Simulation summary

Crystal  Symmetry  Theory  Average volume per atom [A^3/atom]  observed
stannous oxide  P6_3mc, hexagonal  DFT-r2SCAN  21.7  SnO (P4/nmm): volume = 17.48 Å³/atom (diffraction)
Al2AsSb  P3m1, trigonal  AM05  26.1  -
YSc3Hf  P-1  DFT-r2SCAN  25.7  -
AgBaSbSe3  C2/c, monoclinic  r2SCAN+rVV10  29.2  -
ZrSc3  Pm-3m, cubic  rev-vdW-DF2  23.3  -
In2CuAgS4  Fmm2, orthorhombic  DFT-PBEsol  22.2  -
NaPoSeS  F222  PET-MAD-S 1.6 (machine-learned potential)  25.5  -
YMg2Si2  P4/mmm  DFT-r2SCAN  20.1  -